Compound & Symmetry & Case & Method & Volume [Å³ per atom] & experiment \\
\hline
MgGeN2 & R3m & -2.4% biaxial strain in the (0001) plane & PET-MAD-S 1.6 (machine-learned potential) & 11.5 & - \\
Tl$_{4}$SnSe$_{3}$ & I4cm & - & r²SCAN+rVV10 & 28.7 & - \\
C49 HfSi$_{2}$ & Cmcm & - & r²SCAN+rVV10 & 16.1 & volume 16.23 Å³/atom (diffraction) \\
MnF2 & Pbcn & - & r2SCAN & 12.8 & MnF2 (P42/mnm): volume 13.11 Å³/atom (diffraction) \\
Zr2GeSiO8 & Pm & - & PBEsol & 10.7 & - \\
Pb$_{2}$ThSe$_{4}$ & I$\bar{4}$2d & - & r²SCAN+rVV10 & 26.6 & - \\
AgAlI$_{4}$ & I4$_{1}$/a & - & r²SCAN+rVV10 & 38.0 & - \\
MgZnVO$_{4}$ & P4$_{1}$22 & - & r²SCAN+U & 10.4 & - \\
rock-salt CdO & - & +2.4% uniaxial strain along [111] & PBEsol & 13.0 & unstrained CdO (Fm-3m): volume 12.94 Å³/atom (diffraction) \\
Pb$_{2}$GeF$_{6}$ & P31m & - & r2SCAN & 16.0 & - \\
W & Im-3m & - & MS2 & 15.6 & volume 15.85 Å³/atom (diffraction) \\
Y5Ni2Bi & I4/mcm & - & r2SCAN & 25.0 & - \\
Ti$_{8}$Nb & P$\bar{6}$2m & - & r2SCAN & 17.2 & - \\
BAs & Fmm2 & - & GFN1-xTB (tight binding) & 17.6 & BAs (F-43m): volume 13.63 Å³/atom (diffraction) \\
sphalerite-type CdTe & - & +3% biaxial strain in the (001) plane & revPBE+D3(BJ) & 34.6 & unstrained CdTe (F-43m): volume 34.01 Å³/atom (diffraction) \\
KMgP & P4/nmm & - & r2SCAN & 25.0 & - \\
BeBN & Cmcm & - & r2SCAN & 8.3 & - \\
fergusonite YNbO$_{4}$ & C2/c & - & r²SCAN+rVV10 & 12.2 & volume 12.22 Å³/atom (diffraction) \\
W$_{3}$MnB$_{4}$ & Amm2 & - & r2SCAN & 10.0 & - \\
YbMgS$_{2}$ & P4/mmm & - & r2SCAN & 20.0 & - \\
BaBeCl$_{4}$ & C2/m & - & r²SCAN+rVV10 & 26.0 & - \\
K3Pd2AuH7 & Pmmm & - & r²SCAN+rVV10 & 13.4 & - \\
ThPdGe & P6$_{3}$mc & - & r2SCAN & 21.7 & - \\
rock-salt BaTe & Fm-3m & +1% biaxial strain in the (110) plane & PBE+D3(BJ) & 43.0 & unstrained BaTe (Fm-3m): volume 42.62 Å³/atom (diffraction) \\